Computed values

2H-WSe2 (space group P63/mmc) | r²SCAN+rVV10 | volume: 20.8 Å^3/atom [experimental value: volume = 20.15 Å³/atom (diffraction)]
LaTiSi<sub>3</sub> (space group #194) | DFT (r2SCAN) | single-crystal elastic constant C11: 231 GPa | single-crystal elastic constant C12: 68.9 GPa | single-crystal elastic constant C13: 41.3 GPa | single-crystal elastic constant C33: 187 GPa | single-crystal elastic constant C44: 70.1 GPa
Pd<sub>3</sub>P<sub>2</sub>S<sub>8</sub>(0001) with a NbB(001) overlayer | r²SCAN+rVV10 | smallest cross-interface atomic separation: 1.79 Å | interface dipole potential step ΔV: -1.84 eV
platinum diselenide (PtSe<sub>2</sub>) (space group #164) | RPBE (remark: it relaxed far from the starting structure; the highest of several in any direction) | LO(Γ) frequency: 219 cm-1
V5SiB2 (space group I4/mcm) | DFT (r2SCAN) | electron-phonon coupling strength: 0.21 | share of the total EPC constant due to the three lowest-frequency phonon branches: 7 % | superconducting transition temperature: 0.00 K | anisotropic T<sub>c</sub>: 0.00 K | phonon-enhanced Sommerfeld coefficient: 9.4 mJ/(K² mol of formula units) | D(E<sub>F</sub>) including both spins: 0.41 per eV per atom
La2MgO4 (space group Cmce), (010) surface, ending in O over La, from the bulk band edges | hybrid DFT (HSE06) | surface electron affinity: 0.48 eV
CoIr<sub>6</sub>Zn (space group #12) | DFT (r2SCAN) (remark: metallic, and in good metals electrons carry most of the heat) | K/G: 1.95 | longitudinal wave velocity: 5.21 km s⁻¹ | shear wave velocity: 2.87 km s⁻¹ | Debye velocity: 3.20 km s⁻¹ | Debye temp.: 398 K | κ<sub>ph</sub>,min: 1.1 W m-1 K-1
MgMnP<sub>2</sub>O<sub>7</sub> (space group #2) | hybrid DFT (HSE06) | max abs(m) in Mn atomic spheres: 4.24 μB
CaIn<sub>2</sub>As<sub>2</sub> (space group #166) | r²SCAN+rVV10 | effective mass of electrons: 0.06 m_0
Y3O (space group P6322) | DFT (r2SCAN) | crystal density: 5.018 g/cm^3 | average nearest-neighbour interatomic distance: 2.452 Å | length of lattice vector a: 6.194 Å | lattice parameter c: 5.631 Å | ⟨d<sub>NN</sub>⟩ (Y site, 2-fold coordination): 2.452 Å
La2Mg4RhPt (space group Amm2) | DFT (r2SCAN) | average Bader charge of La: 1.19 e | average Bader charge of Mg: 1.02 e | average Bader charge of Rh: -3.28 e | average Bader charge of Pt: -3.21 e
C<sub>14</sub>H<sub>18</sub>N<sub>4</sub>O<sub>2</sub>S<sub>2</sub>Si (space group #5) | r²SCAN+rVV10 | E(VB) − E(VB−1): 0.25 eV
As<sub>2</sub>Te<sub>2</sub>Se (space group #166), holes | HSE06 with spin–orbit coupling | 300 K Seebeck coefficient when doped to 1e+18 carriers per cubic centimeter: 520 μV K⁻¹ | 300 K Seebeck coefficient when doped to 1e+19 carriers per cubic centimeter: 325 μV K⁻¹ | 300 K Seebeck coefficient when doped to 1e+20 carriers per cubic centimeter: 156 μV K⁻¹ | 300 K Seebeck coefficient when doped to 1e+21 carriers per cubic centimeter: 56 μV K⁻¹
PX-phase lead titanate, Bi substituting for Pb (BiPb) | hybrid DFT (HSE06) (remark: further charges may be stable) | ε(0/+) − E<sub>v</sub>: 3.37 eV | E<sub>c</sub> − ε(0/+): 0.14 eV
monolayer Sb<sub>2</sub>Te<sub>3</sub>/Cd(0001) | r²SCAN+rVV10 with HSE06 band edges (remark: this method failed a lab check: a barrier's change between two contacts, against spectra) | n-type Schottky barrier height: -0.308 eV | p-type Schottky barrier height: 1.04 eV
MnCr<sub>2</sub>Se<sub>6</sub> (space group #12) | r²SCAN+rVV10 | density of states at the Fermi energy: 0.38 per eV per atom